Crystal & Symmetry & System & Method & Remark & Result & expt. \\
\hline
dibarium ferrite & C2/c, no. 15 & - & r2SCAN+U & - & mean Bader charge (Ba) 1.58 e; mean Bader charge (Fe) 1.72 e; mean Bader charge (O) -1.32 e & - \\
MnTi(SO4)3 & R3c, no. 161 & - & HSE06 & - & electronic permittivity 2.94; refractive index 1.71; birefringence 0.032; reflectance below the gap 0.069; electronic polarisability 22.1 Å³ per formula unit & - \\
LaPdAg2In4 & R-3m, no. 166 & - & r2SCAN & - & mean Bader charge (La) 1.42 e; mean Bader charge (Pd) -0.71 e; mean Bader charge (Ag) -0.48 e; mean Bader charge (In) 0.06 e & - \\
YbIn2O(BO3)2 & C2, no. 5 & - & HSE06 & - & theoretical band gap 0.0 eV & - \\
BaCa2CoF8 & P2/m & - & r2SCAN+U & - & largest spin moment within a sphere 2.70 μB & - \\
MnPtS2 & R-3m & - & PET-OMat-S (machine-learned potential) & - & lowest optical phonon at the zone centre (negative if imaginary) 88.14 cm⁻¹ & - \\
Ca2Be13N10 & C2, no. 5 & - & r2SCANh & - & formation energy -1.2 eV/atom & - \\
BaRuIn3 & R-3m, no. 166 & Ag substituting for Ru, 1 in 7 & r2SCAN & - & substitution energy 1.2 eV & - \\
Rb2CaCe2Se6 & C2/m, no. 12 & - & r2SCAN+rVV10 & - & electron density of states mass 28 m_e; effective density of conduction states at 300 K 3.7e+21 per cm³; distance to the next conduction band 0.00 eV; hole mass 2.5 m_e; hole density of states mass 4.6 m_e; effective density of valence states at 300 K 2.5e+20 per cm³ & - \\
LiV4O4F & I4/m, no. 87 & - & r2SCAN+U & - & theoretical least direct gap 2.30 eV & - \\
MgSnSi2O6 & R3 & sheet, 1 layer & rev-vdW-DF2 & doubtful & surface ionization energy 5.0 eV & - \\
non-crystalline Al3NO3 & - & O on the N site, mean over sites & HSE06 & this method missed its lab check in oxides; a learned potential made the glass; only 3 of 6 sites gave a value & vertical level above valence band (charge 0 to +1) 2.26 eV; vertical level below conduction band (charge 0 to +1) 2.19 eV & - \\
Fm-3m LiF(100) on I-4 Cu2ZnSnS4(001), fit 2 & - & - & r2SCAN+rVV10 with HSE06 band edges & - & valence offset (film less substrate) -4.66 eV; conduction offset (film less substrate) 5.86 eV & - \\
KNa2VSe4 & I-42m & - & PET-MAD-S 1.6+D3(BJ) (machine-learned potential) & - & volume 28 Å³/atom & - \\
silver chromium diselenide & R3m, no. 160 & - & r2SCAN & - & electron effective mass 0.32 m_e & - \\
Bi2S6O21 & P-1 & - & r2SCAN+rVV10 & - & elastic constant (C45) -5.7 GPa; elastic constant (C46) -5.8 GPa; elastic constant (C56) 2.8 GPa & - \\
Sn2P2Se6 & P21/c & - & derived from AMSET without the carriers' screening of phonons (r2SCAN's bands fitted to HSE06's, with spin-orbit coupling), and from the phonons' Boltzmann equation (r2SCAN+rVV10) & - & peak figure of merit with holes at 600 K for the lattice scaled from 300 K 0.59 & - \\
LiSi2N3 & Cmc2_1, no. 36 & gap: G0W0 & G0W0@r2SCAN & - & theoretical least direct gap by G0W0, before the exciton 7.90 eV & - \\
La2CuTiO6 & P2_1/c, no. 14 & - & r2SCAN & - & energy above hull 29 meV/atom; cohesive energy 6.42 eV/atom; density 6.54 g/cm³ & - \\
C12H16N2OS & P-1, no. 2 & - & r2SCAN+rVV10 & - & electrons per atom (filled shells, C 2p) 2.8; band centre from the valence band top (filled shells, C 2p) -4.72 eV; electrons per atom (filled shells, H 1s) 0.7; band centre from the valence band top (filled shells, H 1s) -5.27 eV; electrons per atom (filled shells, O 2p) 4.6; band centre from the valence band top (filled shells, O 2p) -3.72 eV & - \\
Cu3NiF6 & P-1, no. 2 & - & r2SCAN+U & - & mean on site force constant (Cu) 152 N/m; mean on site force constant (Ni) 224 N/m; mean on site force constant (F) 110 N/m & - \\
tetragonal scheelite bismuth vanadate & - & - & PBEsol & - & onset of strong absorption (10 per μm) 2.142 eV; reflectance at 589 nm 30.93 %; refractive index at 589 nm 3.467; refractive index at 193 nm 2.211; extinction coefficient at 193 nm 1.975 & BiVO4 (phase not stated): refractive index = 2.45 (at 670 nm, mean index) \\
InAlO3 & R3c, no. 161 & - & PBEsol & - & lowest optical phonon at the zone centre (negative if imaginary) 144.3 cm⁻¹; mean electronic relative permittivity 4.261; long-wavelength refractive index (mean over directions) 2.064 & - \\
TiSi2-type titanium digermanide & - & +3% uniaxial strain along [010] & PET-MAD-S 1.6 (machine-learned potential) & - & volume 16 Å³/atom & unstrained TiGe2 (Fddd): volume = 15.97 Å³/atom (diffraction) \\
arsenopyrite-type RhP2 & P21/c & Ge on P's site, site 4e at 0.34 0.62 0.13, in the growth that favours it most & r2SCAN with HSE06 band edges & - & formation energy with Fermi level at valence band top (charge 0) 0.84 eV; formation energy with Fermi level at valence band top (charge -1) 0.85 eV & - \\
Sr2CaIrO6 & P21/c & - & r2SCAN & - & electron mass (along b) 0.73 m_e; electron mass (along a) 0.92 m_e; electron mass (normal to the ab plane) 22 m_e & - \\
TlIn2Br4 & C2/m, no. 12 & - & r2SCAN+rVV10 & - & energy above hull 89 meV/atom; cohesive energy 2.74 eV/atom; density 4.99 g/cm³; formation energy with spin-orbit coupling -0.776 eV/atom & - \\
Li3FeH7 & Cm & - & r2SCAN & - & energy above hull 44 meV/atom; cohesive energy 2.60 eV/atom; density 1.86 g/cm³ & - \\
Hf2CrAl3 & P6_3/mmc, no. 194 & - & r2SCAN & - & absorption of a small sphere in water (400 to 700 nm) 13 μm²/μm³; absorption of a small sphere in water (700 to 1350 nm) 4.1 μm²/μm³ & - \\
MoFe3Pt4 & Pmma, no. 51 & - & r2SCAN & - & nearest neighbours (Fe–Pt) 2.67 Å; nearest neighbours (Pt–Pt) 2.69 Å; nearest neighbours (Mo–Pt) 2.71 Å & - \\
Fr2RbLaF6 & Fm-3m, no. 225 & - & HSE06 & - & theoretical least direct gap 7.40 eV; theoretical band gap with spin-orbit coupling 7.28 eV; theoretical least direct gap with spin-orbit coupling 7.28 eV & - \\
YPtAl(100) slab & Pnma, no. 62 & Y-terminated, with Al beneath & r2SCAN & - & work function 2.8 eV & - \\